Q: What does HSE06+SOC give for valence-band holes in BiB₄O₆(OH)₃ in #2?
A: The maximum power factor per unit relaxation time (PF/τ) at 300 K is 8.0 ×10¹⁰ W/(m K² s), the maximum power factor per unit relaxation time (PF/τ) at 600 K is 12 ×10¹⁰ W/(m K² s) and the maximum power factor per unit relaxation time (PF/τ) at 900 K is 14 ×10¹⁰ W/(m K² s).

Task: estimate the r2SCAN result for La₄ZrSn₃ in #140.
Answer: magnitude of the spin contribution to the zirconium magnetic moment in the presence of SOC 0.66 μ_B and total spin magnetic moment with spin-orbit coupling 2.16 μB per formula unit

Q: What does r2SCAN give for MnPt₂Au in #123?
A: The magnitude of the spin contribution to the manganese magnetic moment in the presence of SOC is 4.17 μ_B and the total spin magnetic moment with spin-orbit coupling is 4.49 μB per formula unit.

When CsFeF3 (P63/mmc) is measured, the volume is 16.31 Å³/atom (diffraction).
Task: estimate the r2SCAN+U result for CsFeF3 in Cmmm.
Answer: mean atomic volume 15.6 A^3/atom

Q: What does LDA give for GeS₂ in #122 (under biaxial strain of +3% in the (001) plane, other dimensions fixed) (remark: doubtful: it relaxed to a cell whose proportions differ from the given one's by over 8%)?
A: The minimum optical phonon frequency ω_min at the Γ point (imaginary modes negative) is 90.71 cm-1.

Q: What does PBEsol give for MgZnO₂ in #59 ((100) plane strained biaxially by +1%)?
A: The strain energy is 1.870 meV per atom and the average in-plane normal stress (+ tensile, − compressive) is 3.373 GPa.

Q: What does vdW-DF-cx give for Sc2N in P-3m1 (on the lattice of Sc2O)?
A: The minimum optical phonon frequency ω_min at the Γ point (imaginary modes negative) is 220.3 cm-1.

Q: What does r2SCAN give for YSi₃ in #139?
A: The highest phonon frequency ω_max is 404 cm-1, the DOS-weighted average phonon frequency ωav is 219 cm-1, the Debye temperature ΘD based on the mean phonon frequency ⟨ω⟩ is 420 K, the largest frequency gap in the phonon band structure is 33 cm-1, the zero-point vibrational energy is 40.8 meV per atom and the gravimetric heat capacity at constant volume (298 K) is 0.519 J/g·K.

Q: What does r2SCAN give for BaAg₂ZnF₆ in #14?
A: The EFG tensor eigenvalue Vzz for Zn is -3.13 ×10²¹ V/m², the EFG asymmetry parameter η at the Zn site is 0.49, the magnitude of e²qQ/h at the Zn site is 9.22 MHz and the highest nuclear quadrupole resonance frequency of zinc is 2.65 MHz.

Task: estimate the r2SCAN result for ScHf₇Zr₂ in #65.
Answer: ωp 2.97 eV, square root of the mean-square Fermi velocity 3.04 ×10⁵ m/s, ρ0 × λ 18.1 ×10⁻¹⁶ Ω m², lowest plasma frequency ωp 2.95 eV, max. plasma freq. 2.99 eV and ρλ along the most favorable axis 17.0 ×10⁻¹⁶ Ω m²

Task: estimate the LDA result for TaMnCoGa in #216.
Answer: mean density of states in a window of roughly ±0.4 eV centred on EF 0.544 states/eV per atom

Q: What does r2SCAN give for Ca8RhPd2 in Cm?
A: The first-neighbor distance r(Ca–Pd) is 2.87 Å and the first-neighbor distance r(Ca–Rh) is 2.93 Å.

Q: What does r2SCAN give for Zr3Cu2 in I4/mmm?
A: The average Zr Bader charge is 0.50 e and the average Cu Bader charge is -0.75 e.

Task: estimate the r2SCAN result for La₁₆FeO₁₆Se₃S₈ in #8.
Answer: density 5.52 g/cm^3, formation energy ΔEcp relative to the most competing phases 93 meV per atom and cohesive energy per atom 6.36 eV per atom

Q: What does HSE06 give for a P-for-S substitution (P_{S}) in hexagonal Ga₂S₃ (6a position with (x, y, z) = (0.0, 0.35, 0.87))?
A: The (+1/0) donor level above the valence band is 0.36 eV, the (+1/0) donor level below the conduction band is 2.57 eV, the (0/-1) acceptor level above the valence band is 0.78 eV and the (0/-1) acceptor level below the conduction band is 2.14 eV.

Q: What does r2SCAN give for Cd₂UOsO₈ in #65?
A: The r2SCAN band gap without spin-orbit coupling is 0.34 eV.

Q: What does r2SCAN+rVV10 give for 30.8Al₂O₃-46.2SiO₂-23.1Y₂O₃ glass (mol%) (remark: a learned potential made the glass)?
A: The specific heat capacity in the harmonic approximation at 100 K is 0.221 J/g·K, the specific heat capacity in the harmonic approximation at 150 K is 0.351 J/g·K, the specific heat capacity in the harmonic approximation at 200 K is 0.457 J/g·K, the specific heat capacity in the harmonic approximation at 250 K is 0.542 J/g·K, the specific heat capacity in the harmonic approximation at 300 K is 0.610 J/g·K and the specific heat capacity in the harmonic approximation at 400 K is 0.705 J/g·K.

Task: estimate the r2SCAN+rVV10 result for RbAuI2Cl2 in P21/c.
Answer: rubidium 4p occupation number per atom 6.0, occupied Rb 4p band center relative to the valence band maximum -9.71 eV, gold 5d occupation number per atom 9.2, occupied Au 5d band center relative to the valence band maximum -4.01 eV, iodine 5p occupation number per atom 5.3 and occupied I 5p band center relative to the valence band maximum -1.26 eV

Q: What does r2SCAN give for In2Ga4O9 in P63/mcm?
A: The shear modulus G is 87 GPa and the Young's modulus is 228 GPa.

In the lab, LaRhO3 (perovskite, Pnma) shows a density of 7.866 g/cm³ (from unit-cell volume).
Task: estimate the r2SCAN result for LaRhO₃ in #74.
Answer: hull distance 27 meV per atom, cohesive energy per atom 5.94 eV per atom and density 7.72 g/cm^3

Task: estimate the r2SCAN+rVV10 result for SmYbSe₃ in #63.
Answer: ε2^inter(0.5 eV) 21, ε2^inter(0.75 eV) 7.5, ε2^inter(1 eV) 3.0, ε2^inter(1.25 eV) 3.5, ε2^inter(1.5 eV) 1.9 and ε2^inter(2 eV) 1.7

Task: estimate the r2SCAN+rVV10 result for Rb₃Pu₂ZrSe₆ in #12.
Answer: average Rb Bader charge 0.78 e, average Pu Bader charge 1.65 e, average Zr Bader charge 1.99 e and average Se Bader charge -1.27 e

Q: What does r2SCAN give for HfFeH₃ in #63?
A: The hole mass parallel to the c-axis is 2.6 m_0, the m*h,b is 5.5 m_0 and the a-axis hole effective mass is 11 m_0.

Q: What does r2SCAN+rVV10 give for CrSeS in #164?
A: The EFG tensor eigenvalue Vzz for Cr is -4.39 ×10²¹ V/m², the EFG asymmetry parameter η at the Cr site is 0.78, the magnitude of e²qQ/h at the Cr site is 15.9 MHz, the highest nuclear quadrupole resonance frequency of chromium is 8.72 MHz, the EFG tensor eigenvalue Vzz for Se is -13.6 ×10²¹ V/m² and the EFG asymmetry parameter η at the Se site is 0.14.